| formula | symmetry | system | experiment | method | result |
|---|---|---|---|---|---|
| orthorhombic MoRuP | - | - | - | DFT-r2SCAN | magnitude of CQ(Ru) 14.5 MHz; highest Ru NQR frequency 3.90 MHz; electric field gradient (EFG) Vzz at phosphorus nuclei -1.38 ×10²¹ V/m²; η of the EFG at P 0.87 |
| La₂ScPt₄Si₃ | #115 | - | - | DFT-r2SCAN | E_form -1.19 eV per atom |
| Mg3Ta2O8 | Cmce | - | - | DFT-r2SCAN | electron Fröhlich coupling constant 1.67; polaron binding energy for electrons 135 meV; e⁻ polaron eff. mass 0.69 m₀; average longitudinal optical (LO) phonon energy 79 meV |
| beta-indium monoselenide | - | P63/mmc before relaxation | a = 4.005, c = 16.66 Å (beta polytype, hexagonal, single crystal, X-ray diffraction), density = 5.55 g/cm³ (hexagonal) | r²SCAN+D3(BJ) | unit-cell parameter a 4.021 Å; unit-cell edge length c 16.96 Å; mass density 5.421 g/cm³; mean NN distance 2.643 Å; closest interatomic contact involving indium 2.643 Å |
| ordered Cd₀.₆Hg₀.₄Se₀.₂Te₀.₈ | #119 | - | - | DFT (LDA) | volume 31.5 Å³ per atom |
| K₂Nb₃SbO₁₁ | #2 | - | - | DFT-r2SCAN | calculated electronic band gap 2.86 eV |
| C6H6IN | P32 | - | - | r²SCAN+rVV10 | density of states effective mass for electrons 5.2 m₀; Nc at room temperature 3e+20 cm^-3; energy distance from the lowest conduction band to the next 0.00 eV; effective mass (holes) 3.9 m₀; hole DOS effective mass 7.6 m₀; effective DOS Nv (T = 300 K) 5.3e+20 cm^-3 |
| Mg₄RhIrSi₂ | #187 | - | - | DFT-r2SCAN | ε′(633 nm) 3.2; imaginary dielectric function ε2(633 nm) 11 |
| Pbcn CaB2O4(101) on Fm-3m CaTe(100) | - | - | - | r²SCAN+rVV10 with HSE06 band edges | valence-band edge of CaB₂O₄ above that of CaTe -3.51 eV; conduction-band edge of CaB₂O₄ above that of CaTe 1.68 eV |
| F-43m ZnSe(100) on F-43m GaAs(100), fit 2 | - | - | - | r²SCAN+rVV10 | shortest cross-interface distance d_min 2.39 Å |
| BiInSe3 | R3m | Se on In's site | - | r²SCAN+rVV10 with HSE06 band edges | zero-phonon line (ZPL) for hole capture at q = 0 0.72 eV; relaxation energy for hole capture in charge state 0 0.48 eV; average phonon energy for hole capture in charge state 0 12 meV; lower limit of the Huang-Rhys parameter for hole capture at q = 0 39.5; classical NMP hole-capture barrier (initial charge state 0) 0.03 eV |
| CoInAl₂ | #63 | - | - | DFT-r2SCAN | mean density of states in a window of roughly ±0.2 eV centred on EF 0.382 states/eV per atom; isotropic shear modulus μ (Hill approximation) 49.62 GPa; Young's modulus E in the Hill approximation 128.8 GPa; νH 0.298; longitudinal wave speed cL in a polycrystal 5.385 km s⁻¹; transverse wave speed cT in a polycrystalline solid 2.888 km s⁻¹ |
| Sr₂Li₃Al₄Si | #115 | - | - | MACE-MPA-0 (machine-learned potential) | C44 23.71 GPa; νH 0.276; longitudinal wave speed cL in a polycrystal 5.053 km s⁻¹; transverse wave speed cT in a polycrystalline solid 2.811 km s⁻¹; Debye temperature from elastic constants 334.4 K |
| RbGeAs | #160 | - | - | r²SCAN+rVV10 | volume 28.5 Å³ per atom |
| CaAuScSe₃ | #11 | - | - | DFT-r2SCAN | electric field gradient (EFG) Vzz at calcium nuclei 1.31 ×10²¹ V/m²; η of the EFG at Ca 0.57; magnitude of CQ(Ca) 1.29 MHz; highest Ca NQR frequency 0.268 MHz; electric field gradient (EFG) Vzz at scandium nuclei 0.78 ×10²¹ V/m²; η of the EFG at Sc 0.86 |
| ordered ZnTe₀.₅Se₀.₅ | #160 | Li substituting for Zn, 3a site at (0, 0, 0.49) | - | DD-RSH-CAM | charge-state transition level (-1/0) referenced to the VBM 0.06 eV; charge-state transition level (-1/0) under the CBM 1.94 eV |